Ca2TiVO6 (calcium titanium vanadium oxide) in P2_1/c by r2SCAN+U and HSE06 (remark: has imaginary modes) => high-frequency dielectric constant ε∞ 5.43, refr. index 2.33, refractive index anisotropy (Δn) 0.051, below-gap reflectance 0.160, electronic dipole polarizability 15.6 Å³ per formula unit, max. polar LO freq. 816 cm^-1
C10H6CuN4NiS4 in P42/mmc by r2SCAN+U+rVV10 and HSE06 => high-frequency dielectric constant ε∞ 3.63, lattice contribution to the static dielectric constant 0.59, refr. index 1.91, refractive index anisotropy (Δn) 0.478, below-gap reflectance 0.097, electronic dipole polarizability 41.4 Å³ per formula unit
Al2CS in I-42d by DFT-HSE06 => high-frequency dielectric constant ε∞ 5.89, refr. index 2.43, refractive index anisotropy (Δn) 0.061, below-gap reflectance 0.173, electronic dipole polarizability 9.00 Å³ per formula unit
Y2MgCoO6 in P21/c by r2SCAN+U and HSE06 => high-frequency dielectric constant ε∞ 4.92, lattice contribution to the static dielectric constant 11.1, refr. index 2.22, refractive index anisotropy (Δn) 0.042, below-gap reflectance 0.143, electronic dipole polarizability 14.5 Å³ per formula unit
CsErTe2 (cesium erbium telluride) in P6_3/mmc by HSEsol => high-frequency dielectric constant ε∞ 5.91, frequency of the lowest-lying optic mode at the zone centre 27 cm^-1, highest zone-centre vibrational frequency including the LO shift 161 cm^-1
Pb2PdBr6 (lead palladium bromide) in P2_1/c by DFT-HSE06 => high-frequency dielectric constant ε∞ 5.64, refr. index 2.38, refractive index anisotropy (Δn) 0.111, below-gap reflectance 0.166, electronic dipole polarizability 37.9 Å³ per formula unit
TaAgTeO6 in P-31c by DFT-r2SCAN => high-frequency dielectric constant ε∞ 4.37, lattice contribution to the static dielectric constant 9.16, refr. index 2.09, refractive index anisotropy (Δn) 0.313, below-gap reflectance 0.124, electronic dipole polarizability 15.6 Å³ per formula unit
MgNiAl4O8 (magnesium nickel aluminum oxide) in R3m by DFT-HSE06 => high-frequency dielectric constant ε∞ 3.12, refr. index 1.77, refractive index anisotropy (Δn) 0.030, below-gap reflectance 0.077, electronic dipole polarizability 13.0 Å³ per formula unit
β-cadmium hydroxide by r2SCAN and r2SCAN+rVV10 => high-frequency dielectric constant ε∞ 3.25, lattice contribution to the static dielectric constant 4.34, refr. index 1.80, refractive index anisotropy (Δn) 0.153, below-gap reflectance 0.082, electronic dipole polarizability 4.97 Å³ per formula unit [experiment: refractive index 1.802 (at 589 nm, middle principal value)]
AgScF5 (silver scandium fluoride) in Immm by DFT-HSE06 => high-frequency dielectric constant ε∞ 2.47, refr. index 1.57, refractive index anisotropy (Δn) 0.151, below-gap reflectance 0.050, electronic dipole polarizability 8.41 Å³ per formula unit
Ge2ON2 in Imm2 by DFT-HSE06 => high-frequency dielectric constant ε∞ 3.69, refr. index 1.92, refractive index anisotropy (Δn) 0.139, below-gap reflectance 0.099, electronic dipole polarizability 7.78 Å³ per formula unit [experiment: Ge2ON2 (phase not stated): refractive index 1.8 (film, GeO2 layer nitrided by long ammonia anneal)]
Cu5O10P2 in P-1 by DFT-HSE06 => high-frequency dielectric constant ε∞ 3.49, refr. index 1.87, refractive index anisotropy (Δn) 0.188, below-gap reflectance 0.092, electronic dipole polarizability 21.0 Å³ per formula unit
C3H9F6N3O2V2 in P222_1 by DFT-HSE06 => high-frequency dielectric constant ε∞ 2.36, refr. index 1.54, refractive index anisotropy (Δn) 0.067, below-gap reflectance 0.045, electronic dipole polarizability 18.3 Å³ per formula unit
LaZnAl11O19 in P63mc by DFT-r2SCAN => high-frequency dielectric constant ε∞ 3.31, lattice contribution to the static dielectric constant 9.17, refr. index 1.82, refractive index anisotropy (Δn) 0.003, below-gap reflectance 0.084, electronic dipole polarizability 31.0 Å³ per formula unit
MgH2P2O6·4H2O in P-1 by r2SCAN and r2SCAN+rVV10 => high-frequency dielectric constant ε∞ 2.38, lattice contribution to the static dielectric constant 2.51, refr. index 1.54, refractive index anisotropy (Δn) 0.047, below-gap reflectance 0.046, electronic dipole polarizability 15.6 Å³ per formula unit
BP (boron phosphide) in R-3m by DFT-HSE06 => high-frequency dielectric constant ε∞ 8.83, refr. index 2.97, refractive index anisotropy (Δn) 0.095, below-gap reflectance 0.247, electronic dipole polarizability 4.05 Å³ per formula unit [experiment: BP (F-43m): refractive index 2.98 (single crystal, Brewster angle at 778 nm); BP (zincblende, F-43m): electronic permittivity 8.6]